AgC2N3 (space group Cmcm), +1% uniaxial strain along [001] by PBEsol -> volume 14.6 Å³ per atom [experiment: unstrained AgC2N3 (Pnma): volume 14.53 Å³/atom (diffraction)]
Zr2NiSi3 (space group Fmmm) by r2SCAN -> interband ε2 (3 eV) 18, interband ε2 (5 eV) 13
SrO2 (space group C2/c), at 2.5 GPa by HSE06 -> theoretical band gap 5.10 eV
Cu(111)/NdPO₄(010) interface, lattice match 2 by r²SCAN+rVV10 (remark: this method failed a lab check: work of separation) -> work of separation 0.600 J/m²
Ba₅Ca₂ (space group I4/mmm) by r2SCAN -> energy above hull 8 meV/atom, cohesive energy 2.04 eV/atom, density 3.06 g/cm³
WMo (space group P2₁/m) by r2SCAN -> elastic constant (C44) 143 GPa, elastic constant (C55) 156 GPa, elastic constant (C66) 156 GPa, elastic constant (C15) -0.2 GPa, elastic constant (C25) 20.9 GPa, elastic constant (C35) -20.4 GPa
Cu₂PtO₄ (space group C2/m) by r²SCAN+U -> largest spin moment within a sphere 0.63 μB
La3Ti4O12 (space group Pnma) by HSE06 -> theoretical band gap 0.42 eV
Bi₂S₃(100)/LaOF(100) interface by r²SCAN+rVV10 -> work of separation 0.584 J/m², shortest distance across 2.31 Å, interface dipole 1.33 eV
Hf₂Ga (space group P6₃/mmc) by r2SCAN -> field gradient Vzz (Ga) 1.60 ×10²¹ V/m², field gradient's asymmetry (Ga) 0.00, quadrupole coupling size (Ga) 6.62 MHz, highest NQR line (Ga) 3.31 MHz
Ta₆W₂Mo (space group C2/m) by r2SCAN -> elastic constant (C44) 64.1 GPa, elastic constant (C55) 76.2 GPa, elastic constant (C66) 74.3 GPa, elastic constant (C15) -3.5 GPa, elastic constant (C25) -5.0 GPa, elastic constant (C35) -2.8 GPa
La₂Y₂Sn₂O (space group I4/mmm) by r2SCAN -> log moment slope with log volume 0.49, hydrostatic bulk modulus 69.3 GPa
Gd2IrTe (space group P21/m) by r²SCAN+rVV10 -> density 10.15 g/cm³, cohesive energy 5.87 eV/atom, states at Fermi level 0.25 per eV per atom
Ag₃CrF₇ (space group Cmmm) by HSE06 -> theoretical band gap 0.00 eV
half-Heusler titanium cobalt antimonide, point defect Hᵢ, at the allowed chemical potentials that minimize its formation energy by r²SCAN with HSE06 band edges -> formation energy with Fermi level at valence band top (charge +1) 0.61 eV, formation energy with Fermi level at valence band top (charge 0) 1.99 eV, formation energy with Fermi level at valence band top (charge -1) 3.38 eV
ZrTaVO₆ (space group P4₂nm) by r²SCAN+U shifted to the HSE06 gap -> refractive index at long wavelengths 2.14, electronic permittivity 4.59, refractive index at 589 nm 2.20, birefringence at long wavelengths 0.086, birefringence at 589 nm 0.088, Abbe number 25
K2HfTiS4 (space group P2/m) by MS0 -> density of states within about 0.4 eV of the Fermi level 0.537 states/eV per atom
Zn₃Cr₄PaO₁₂ (space group Im3̄) by r²SCAN+U -> electrons per atom (filled shells, Pa 5f) 1.4, band centre from the Fermi level (filled shells, Pa 5f) -3.03 eV, electrons per atom (filled shells, O 2p) 5.0, band centre from the Fermi level (filled shells, O 2p) -3.79 eV
Cu2GaSe2S (space group Cc), (010) surface, ending in Cu over GaSeS by r2SCAN -> work function 5.66 eV
amorphous HfSiO4, interstitial H, mean over sites by HSE06 (remark: this method failed its lab check; a learned potential made the glass) -> transition level above valence band (+1/-1) 4.02 eV, transition level below conduction band (+1/-1) 1.92 eV
Mg₂FeTaO₆ (space group R3) by M08-SO (remark: not the ground state) -> theoretical widest gap near the Fermi level 7.840 eV, theoretical gap between filled and empty levels 7.840 eV, largest spin moment on one atom 4.361 μB
FeV₂O₆ (space group C2/m) by r²SCAN+U -> bulk over shear modulus 1.44, longitudinal sound speed 5.07 km/s, transverse sound speed 3.05 km/s, mean sound speed 3.37 km/s, Debye temperature 447 K, minimum lattice thermal conductivity 1.2 W/(m K)
(213)-oriented ZrOsB surface (space group I4₁md) by r2SCAN (remark: perhaps lowered by a distortion) -> surface energy 1.71 J/m²
ZnO(112̄0) covered by Cu₂ZnSnS₄(100) by r²SCAN+rVV10 with HSE06 band edges -> valence offset (film less substrate) 1.86 eV, conduction offset (film less substrate) 0.671 eV